DFT results

Formula & Space group & Case & measured & Method & Remark & Result \\
\hline
Ca$_{2}$MnAl$_{2}$Si$_{4}$BO$_{16}$ & P$\bar{1}$, triclinic & - & - & r²SCAN+U & - & mean Bader basin volume (Ca) 12.3 Å³; mean Bader basin volume (Mn) 10.7 Å³; mean Bader basin volume (Al) 3.2 Å³; mean Bader basin volume (Si) 2.8 Å³; mean Bader basin volume (B) 1.2 Å³; mean Bader basin volume (O) 14.5 Å³ \\
CsAlS2 & C2/c & +1.6% uniaxial strain along [010] & - & rSCAN & - & calculated band gap 3.99 eV \\
C$_{15}$H$_{12}$CdN$_{4}$O$_{4}$ & P$\bar{1}$, triclinic & - & - & r²SCAN+rVV10 & - & energy above hull 195 meV/atom; cohesive energy 5.13 eV/atom; density 1.99 g/cm³ \\
LiNO3 & R32 & - & LiNO3 (R-3c): formation enthalpy = -482.9 kJ/mol (298.15 K, National Bureau of Standards evaluation of thermochemical measurements) & PBEsol & - & energy of formation -1.07 eV/atom \\
Hf$_{2}$Nb$_{2}$PdIn & Pm, monoclinic & - & - & PET-OMat-S (machine-learned potential) & doubtful: the cell and its end members may not have kept one structure & energy of mixing from Nb4PdIn and Hf4PdIn in the Cmmm structure 47.06 meV/atom \\
MnPo & F$\bar{4}$3m, cubic & temperature: 300 & - & r²SCAN+rVV10 & without scattering by spins & lattice thermal conductivity in its best direction at 300 K by the Boltzmann equation in r2SCAN 4.29 W/(m K); mean lattice thermal conductivity with one isotope of each element at 300 K by the Boltzmann equation in r2SCAN 4.29 W/(m K); lattice thermal conductivity along a at 300 K by the Boltzmann equation in r2SCAN 4.29 W/(m K); lattice thermal conductivity along b at 300 K by the Boltzmann equation in r2SCAN 4.29 W/(m K); lattice thermal conductivity along c at 300 K by the Boltzmann equation in r2SCAN 4.29 W/(m K) \\
TaNbSi$_{4}$ & C2/m, monoclinic & - & - & r²SCAN & - & field gradient Vzz (Ta) -3.40 ×10²¹ V/m²; field gradient's asymmetry (Ta) 0.15; quadrupole coupling size (Ta) 261 MHz; highest NQR line (Ta) 55.8 MHz; field gradient Vzz (Nb) -0.85 ×10²¹ V/m²; field gradient's asymmetry (Nb) 0.28 \\
Sr$_{3}$As$_{4}$ & Fdd2, orthorhombic & - & volume = 28.30 Å³/atom (diffraction) & r²SCAN+rVV10 & - & volume 28.3 Å³/atom \\
Sr$_{2}$Zr$_{7}$O$_{16}$ & R$\bar{3}$, rhombohedral & oxygen self-interstitial (O$_{i}$), growth conditions most conducive to defect formation & - & r²SCAN with HSE06 band edges & further charges may be stable & formation energy with Fermi level at valence band top (charge +1) 1.72 eV; formation energy with Fermi level at valence band top (charge 0) 2.37 eV; formation energy with Fermi level at valence band top (charge -1) 4.32 eV; formation energy with Fermi level at valence band top (charge -2) 6.25 eV \\
MgCdZnHgS$_{4}$ & Pmm2, orthorhombic & using the MgCdZnHgSe$_{4}$ cell parameters & - & PET-OMAD-S (machine-learned potential) & - & bulk modulus 32 GPa \\
Pt$_{3}$Sb & Cmmm, orthorhombic & - & - & r²SCAN & - & unscreened plasma energy of free electrons 4.15 eV; least unscreened plasma energy over polarisations 4.00 eV; lowest plasmon 15.10 eV; sunlight absorbed by an opaque piece 42 %; daylight through a 10 nm film 12 %; width of hyperbolic range 0.00 eV \\
YSc(BO$_{3}$)$_{2}$ & R$\bar{3}$, rhombohedral & - & - & r²SCAN & - & net moment 0.00 μB/atom \\
SrCaCu$_{2}$Si$_{2}$ & P$\bar{3}$m1, trigonal & - & - & r²SCAN & - & plasma frequency 5.04 eV; rms Fermi velocity 5.30 ×10⁵ m/s; resistivity times mean free path 13.5 ×10⁻¹⁶ Ω m²; lowest plasma frequency 1.16 eV; highest plasma frequency 6.11 eV; resistivity times mean free path along best axis 9.58 ×10⁻¹⁶ Ω m² \\
half-Heusler ZrPtSn & - & - & - & HSEsol, of the electrons alone, at long wavelengths & - & birefringence 0.000; refractive index 3.805 \\
KOsOBr$_{4}$ & C2/m, monoclinic & - & - & r²SCAN+rVV10 & - & shear modulus 19.8 GPa; Young's modulus 48.7 GPa; Poisson ratio 0.23; density 5.35 g/cm³; hydrostatic bulk modulus 21.2 GPa; universal anisotropy index 4.6 \\
Ag$_{2}$ZnSiS$_{4}$ & Pmn2$_{1}$, orthorhombic & - & - & r²SCAN & - & gap slope with pressure 49.6 meV/GPa; calculated gap slope with log volume -3.28 eV; calculated least direct gap slope with log volume -3.28 eV; hydrostatic bulk modulus 66.1 GPa \\
V$_{3}$Cr$_{2}$Ga$_{3}$ & Imm2, orthorhombic & - & - & r²SCAN & - & resistivity times mean free path along worst axis 253 ×10⁻¹⁶ Ω m²; spin polarisation of current 56 % \\
Zn$_{2}$SnSe$_{4}$ & I$\bar{4}$, tetragonal & - & - & LDA & - & lowest optical phonon at the zone centre (negative if imaginary) 70.53 cm⁻¹ \\
Sr$_{3}$MgAg$_{2}$ & P4/mmm, tetragonal & - & - & PET-MAD-S 1.6 (machine-learned potential) & - & volume 31.7 Å³/atom \\
TiFeIr$_{2}$ & P4/mmm, tetragonal & - & - & r²SCAN & - & sizes of spin moments (with spin-orbit coupling, Fe) 3.12 μB \\
hexagonal antiperovskite NaBa$_{3}$N & - & - & - & r²SCAN & - & volume 43.5 Å³/atom \\
CdLuNO & Pmma, orthorhombic & using the MgLuNO cell parameters & - & r²SCAN+D4 & - & lowest optical phonon at the zone centre (negative if imaginary) 22.20 cm⁻¹ \\
Mg3AsN & P4/mbm & - & - & r²SCAN & - & hydrostatic bulk modulus 93.9 GPa \\
InGaZnO$_{4}$ & P2/m, monoclinic & magnesium–vacancy complex (MgZn–VGa), chemically ordered alloy & - & r²SCAN & the host may rearrange around Mg_Zn–v_Ga(0); the host may rearrange around v_Ga(0); v_Ga can rearrange into a lower defect & binding energy (positive if they attract) (Mg_Zn(0) + v_Ga(0) → Mg_Zn–v_Ga(0)) 0.07 eV \\
Au$_{2}$InGaO$_{6}$ & C2/c, monoclinic & - & - & r²SCAN & - & rms displacement at 298 K (Ga, a) 0.066 Å; rms displacement at 298 K (Ga, b) 0.066 Å; rms displacement at 298 K (Ga, c) 0.078 Å; rms displacement at 298 K (O, a) 0.073 Å; rms displacement at 298 K (O, b) 0.085 Å; rms displacement at 298 K (O, c) 0.105 Å \\
YAlCO & P6$_{3}$mc, hexagonal & - & - & rev-vdW-DF2 & - & density 4.46 g/cm³; energy above competing phases 25 meV/atom \\
BaIn$_{2}$RuO$_{6}$ & R3, rhombohedral & - & - & r²SCAN & the magnetic order is undecided & largest atomic moment 1.28 μB; magnetisation 0.06 T; size of the spin polarisation at Fermi level 21 %; lead of parallel spins over the best other order -13 meV per magnetic atom \\
C18H17BrOTi & P-1 & - & - & r²SCAN+rVV10 & - & electron mass (at 10° from c) 7.3 m_e; electron mass (at 10° from the normal to the ac plane) 13 m_e \\
BaSrIrCu & R3m, rhombohedral & - & - & r²SCAN+rVV10 & - & layer thickness between outermost nuclei 3.89 Å; layer strain when freed 0.7 %; layer spacing in the crystal 8.06 Å; shortest contact between layers 4.78 Å \\
LaCo$_{9}$Si$_{4}$ & I4/mcm, tetragonal & - & - & r²SCAN & - & field gradient Vzz (La) 2.71 ×10²¹ V/m²; field gradient's asymmetry (La) 0.00; quadrupole coupling size (La) 13.5 MHz; highest NQR line (La) 2.89 MHz; field gradient Vzz (Si) -1.79 ×10²¹ V/m²; field gradient's asymmetry (Si) 0.35 \\
CdScSe2 & R-3m & - & - & SCAN & - & density of states within about 0.2 eV of the Fermi level 0.650 states/eV per atom; mean Fermi velocity 3.173 10⁵ m/s \\
CdIn$_{4}$Sb$_{4}$Se & R3m, rhombohedral & - & - & r²SCAN+SOC & The undoped crystal's own electrons and holes change the coefficient by 10 μV/K or more up to 10¹⁸ per cm³ at 300 K, up to 10¹⁹ at 600 K and up to 10²⁰ at 900 K, and the second set's often at heavier doping and lower temperature too. Those values, of which some even have their sign reversed, hang on the gap, and on giving electrons and holes the same relaxation time. r2SCAN can close a real gap. HSE06 gives these bands a gap of 0.09 eV & undoped Seebeck coefficient with scattering by density of states (300 K) -85 μV/K; undoped Seebeck coefficient with scattering by density of states (600 K) -64 μV/K; undoped Seebeck coefficient with scattering by density of states (900 K) -53 μV/K \\